Simulation summary

r²SCAN predicts that the (331) surface of Fe2CrAl (space group F-43m) has a surface energy of 2.26 J m⁻².
Experimentally, unstrained Mg2SiO4 (Fd-3m) has a highest zone-centre phonon of 834 cm⁻¹ (Raman). r2SCAN+D4 gives Mg2SiO4 (space group #227) (+3% biaxial strain in the (110) plane, other dimensions held) (remark: without LO-TO splitting) an ω_max(Γ) of 791 cm-1.
r2SCAN+rVV10 gives a cubic Ag2O(110)/cubic SrTiO3(110) stack an interfacial work of separation of 0.978 J m⁻², a shortest nearest-neighbor distance across the interface of 2.21 angstrom and an interface dipole Δ of -0.325 eV.
HSE predicts that La2Si3O9 (space group #176) has a computed band gap Eg of 6.09 eV.
r²SCAN predicts that Au3Ca4 (space group #166) has a computed band gap Eg of 0.00 eV.
r2SCAN with HSE06 band edges gives a native Sr interstitial (Sr(i)) in perovskite HfSrS3 (space group #62) (in the growth that favours it most) (remark: further charges may be stable) a formation energy in the +2 charge state with the Fermi level at the valence band maximum of -1.05 eV, a formation energy in the +1 charge state with the Fermi level at the valence band maximum of 1.26 eV and a formation energy in the 0 charge state with the Fermi level at the valence band maximum of 3.58 eV.
r²SCAN gives PuCeBa2O6 (space group #14) a computed band gap Eg of 0.92 eV.
r2SCAN+D3(BJ) predicts that Sn3Hf2S10 (space group #12) (on the lattice of Hf2Sn3Se10) has a computed band gap Eg of 0.74 eV.
r2SCAN+rVV10 gives OsNaH2Br8 (space group #12) a Bader volume averaged over Na sites of 9.5 Å³, a Bader volume averaged over Os sites of 14.8 Å³, a Bader volume averaged over H sites of 4.9 Å³ and a Bader volume averaged over Br sites of 35.6 Å³.
r2SCAN+SOC gives Mo3Cs2O10 (space group #15) a spin splitting of the valence band of 0.00 meV, a linear spin-splitting coefficient for holes of 0.00 eV Å, a SOC-induced conduction-band spin splitting of 0.00 meV and a conduction-band spin-splitting constant α of 0.00 eV Å.
r2SCAN+U predicts that double perovskite Ca2FeOsO6 (space group P21/c) has a C44 of 100 GPa, a C55 of 82.5 GPa, a C66 of 83.7 GPa, a C15 of 5.8 GPa, a C25 of 3.4 GPa and a C35 of -5.6 GPa.
r2SCAN with HSE06 band edges gives O replacing F (O(F)) in NiSrF6 (space group #166) (in the growth that favours it most) an E_form (EF at midgap) of 2.80 eV.
r²SCAN gives AgPd5Mn4 (space group #47) a modulus of elasticity in shear of 63.1 GPa, a tensile modulus of 165 GPa, a Poisson's ratio ν of 0.30, a theoretical density of 9.51 g cm⁻³, a bulk modulus B of 140 GPa and a Ranganathan–Ostoja-Starzewski anisotropy index of 1.1.
HSE06+SOC predicts that CB electrons in Cd2OTe (space group #122) has a thermoelectric power at 600 K and a carrier density of 1e+18 cm⁻³ of -252 μV K⁻¹ and a thermoelectric power at 600 K and a carrier density of 1e+19 cm⁻³ of -115 μV K⁻¹.
r2SCAN+U gives VMg2F6 (space group #136) an in-plane (ab) electron effective mass of 0.57 m_e and an effective electron mass in the c direction of 0.52 m_e.
HSE gives Tm on Zn's site in ZnSiSb2 (space group I-42d) (remark: 4f levels left out) a charge-state transition level (+/0) referenced to the VBM of 0.87 eV, a charge-state transition level (0/-) referenced to the VBM of 0.92 eV and a charge-state transition level (0/-) under the CBM of 0.26 eV.
r²SCAN predicts that PdIrSi2 (space group #26) has a C44 of 112 GPa, a C55 of 94.4 GPa and a C66 of 111 GPa.
r²SCAN predicts that In2MgSrBa2 (space group #26) has a formation enthalpy of -0.37 eV atom⁻¹.
r²SCAN predicts that K2SbB3O8 (space group #14) has a Vzz(Sb) of -13.6 ×10²¹ V/m², a η of the EFG at Sb of 0.21, a magnitude of the Sb quadrupole coupling constant of 179 MHz and a maximum antimony nuclear quadrupole resonance (NQR) frequency of 53.2 MHz.
r²SCAN predicts that Sn2CuTi (space group #129) has a lightness (L*) of 80, an a* coordinate in CIELAB color space of 1, a color parameter b* of 2 and a colour coordinate C* (CIELAB) of 2.
r²SCAN gives the (100) surface of MgSc2S4 (space group Fd-3m) (ending in half a plane of Mg over 2 S, from the bulk band edges) a surface electron affinity χ of 3.99 eV.
r²SCAN gives Y5Cu4Zn (space group P4/mmm) (remark: metallic, and in good metals electrons carry most of the heat) a Pugh's ratio B/G of 1.99, a longitudinal elastic wave velocity (vl) of 4.50 km s⁻¹, a transverse sound velocity of 2.47 km s⁻¹, an average acoustic velocity of 2.75 km s⁻¹, a θ_Debye of 296 K and a κL,min of 0.69 W m⁻¹ K⁻¹.
r²SCAN gives CuSr2O3 (space group #71) (+2% uniaxial strain along [001], other dimensions held) a density of states within about 0.2 eV of the Fermi energy of 0.120 states/eV per atom, an E_strained − E_unstrained of 3.757 meV atom⁻¹ and a σ (uniaxial, tension positive) of 4.003 GPa.
HSE gives Hf on Al's site next to Mg on Al's site in θ-Al2O3 (space group C2/m) a binding energy (positive = bound) for EF at the VBM of 0.07 eV, a binding energy (positive = bound) for EF at midgap of 0.68 eV, a binding energy (positive = bound) for EF at the CBM of -0.17 eV and a binding energy (positive = bound) for neutral pair from neutral constituents of 5.76 eV.